First-principles data

## PtRhTi (space group P6_3/mmc, hexagonal)
PBEsol results
minimum optical phonon frequency ω_min at the Γ point (imaginary modes negative): 84.00 cm^-1
phonon-limited basal-plane resistivity at room temperature: 57.79 μΩ-cm
phonon-induced electrical resistivity in the c direction at room temperature: 28.52 μΩ-cm
EPC constant λ: 0.458
electron mean free path λ (300 K): 3.875 nm

## InGeTe3 (space group P-31m, trigonal), at a temperature of 300 K
r²SCAN+rVV10 results
wavenumber below which vibrational modes carry 50% of the heat current: 29 cm^-1
wavenumber below which vibrational modes carry 90% of the heat current: 57 cm^-1

## Ni0.746Ir0.254 (space group Fm-3m), random alloy
r²SCAN results
mean nearest-neighbour Ni–Ni distance: 2.53 Å
average Ni–Ir bond length: 2.56 Å
mean nearest-neighbour Ir–Ir distance: 2.60 Å

## Ti(IO3)4 (space group P-1), electrons
r²SCAN + SOC results
thermopower S with 1e+18 carriers/cm³ at 900 K: -701 μV K⁻¹
thermopower S with 1e+19 carriers/cm³ at 900 K: -503 μV K⁻¹
thermopower S with 1e+20 carriers/cm³ at 900 K: -310 μV K⁻¹
thermopower S with 1e+21 carriers/cm³ at 900 K: -142 μV K⁻¹

## MgTe (magnesium telluride) (space group Fm-3m, cubic)
r²SCAN+rVV10 results
effective mass of electrons: 0.24 m_e

## OsSbS (space group P2_1/c, monoclinic)
r²SCAN results
E(VB) − E(VB−1): 0.00 eV

## VTi2 (space group P-3m1, trigonal), (11-20) face
r²SCAN+D4 results
work function φ: 4.3 eV

## chromite (FeCr2O4)
r²SCAN+rVV10 results
remark: in its own antiferromagnetic order
magnetic moment: 0.0 μB/atom
measured: saturation moment per atom 0.12 μB (spinel, 4.2 K, at 10 kOe)

## Sr4CrMoO8 (space group C2/m)
HSE06 results
maximum absolute local magnetic moment on Cr (atomic-sphere integration): 2.35 μB
maximum absolute local magnetic moment on Mo (atomic-sphere integration): 0.48 μB

## Cu4Ba2GeSb3 (space group P-4m2, tetragonal)
HSE12 results
density of states within about 0.4 eV of the Fermi energy: 0.263 states/eV per atom

## GaMnCu2S4 (space group I-42m, tetragonal), (001) face, outermost layer half a layer of Cu, subsurface 2 S
r²SCAN results
specific surface energy: 0.6 J/m^2

## Li2K2P2O7 (space group C2/c, monoclinic)
r²SCAN + SOC results
r2SCAN band gap with spin-orbit coupling: 5.97 eV

## NbNiP2 (space group P6_3/mmc, hexagonal), (11-20) face, thickness t = 8.4 Å
HSE06 results
remark: doubtful: it includes the strain energy of another functional's geometry
specific surface energy: 2.0 J/m^2

## monoclinic Li2FeS2O8
HSE06 results
maximum absolute local magnetic moment on Fe (atomic-sphere integration): 3.52 μB
measured: ordered moment 3.23 μB (for Fe, 1.85 K, neutron powder diffraction)

## I41/amd Sn(110) on P63/mmc MoTe2(0001)
r²SCAN+rVV10 results
minimum atom–atom distance between film and substrate: 3.64 Å
interfacial dipole energy: -0.03 eV

## Cu3K3P2 (space group R-3m, rhombohedral), conduction electrons
r²SCAN + SOC results
thermopower S with 1e+18 carriers/cm³ at 600 K: -619 μV K⁻¹
thermopower S with 1e+19 carriers/cm³ at 600 K: -422 μV K⁻¹
thermopower S with 1e+20 carriers/cm³ at 600 K: -233 μV K⁻¹
thermopower S with 1e+21 carriers/cm³ at 600 K: -90 μV K⁻¹

## La3Ga4Al2 (space group C2/m), (100) surface, ending in La over Ga
r²SCAN results
work function φ: 2.5 eV

## In2Sr (space group P6_3/mmc, hexagonal), holes
r²SCAN + SOC results
remark: The undoped crystal's own electrons and holes change the coefficient by 10 μV/K or more up to 10²⁰ per cm³ at 300 K, up to 10²⁰ at 600 K and up to 10²⁰ at 900 K, and the second set's often at heavier doping and lower temperature too. Those values, of which some even have their sign reversed, hang on the overlap, and on giving electrons and holes the same relaxation time. r2SCAN can close a real gap. HSE06 gives these bands no gap
thermopower S with 1e+18 carriers/cm³ at 900 K: -58 μV K⁻¹
thermopower S with 1e+19 carriers/cm³ at 900 K: -57 μV K⁻¹
thermopower S with 1e+20 carriers/cm³ at 900 K: -46 μV K⁻¹
thermopower S with 1e+21 carriers/cm³ at 900 K: 43 μV K⁻¹

## ZnCN2 (space group R-3m)
r²SCAN results
effective mass of electrons: 0.67 m_e

## SrCu2GeP (space group I4mm)
PBEsol results
minimum optical phonon frequency ω_min at the Γ point (imaginary modes negative): 68.87 cm^-1
phonon-limited basal-plane resistivity at room temperature: 14.06 μΩ-cm
phonon-induced electrical resistivity in the c direction at room temperature: 18.16 μΩ-cm
EPC constant λ: 0.252
electron mean free path λ (300 K): 12.87 nm

## C6H16Br2GeP2 (space group C2/c, monoclinic)
r²SCAN+rVV10 shifted to the HSE06 gap results
real part of the refractive index for E ∥ b at 589 nm: 1.86
refractive index at 589 nm in a direction 33° from the a axis: 1.87
RI at 589 nm (53° from the c axis): 2.04

## Zn0.514Cd0.486Se (space group F-43m, cubic), statistically disordered mixed crystal
r²SCAN+rVV10 results
average Cd–Se bond length: 2.63 Å
average Zn–Se bond length: 2.46 Å

## AgPdZrHf (space group P4mm, tetragonal)
r²SCAN results
rigidity modulus: 57.4 GPa
elastic modulus (E): 150 GPa
negative ratio of transverse to axial strain: 0.31
crystallographic density D_x: 10.6 g/cm^3
K: 130 GPa
A_U: 0.81

## ZrO2 (zirconia) (space group Pbca, orthorhombic)
r²SCAN results
K_0: 181 GPa
measured: bulk modulus 220 GPa (high-pressure orthorhombic-I, powder, isothermal, zero-pressure value from 10-25 GPa data, derivative assumed 5, static compression)